Calculated properties

PbSb2O6-type SrSb2O6 [P-31m]
functional: DFT (r2SCAN)
r2SCAN gap without the coupling: 3.73 eV
measured: band gap 5.0 eV (powder, optical)

Bi2OS2 [Cmc21]
functional: DFT (r2SCAN)
r2SCAN gap without the coupling: 1.72 eV
measured: Bi2OS2 (P4/nmm): optical gap 0.99 eV (from a Tauc plot that assumes a direct transition, at an unstated temperature, by diffuse reflectance, on a powder)

Sr2LuSbO6 [R-3, No. 148]
functional: DFT (r2SCAN)
r2SCAN gap without the coupling: 4.39 eV

Y2TeS2 [P-3m1, No. 164]
functional: DFT (r2SCAN)
r2SCAN gap without the coupling: 1.92 eV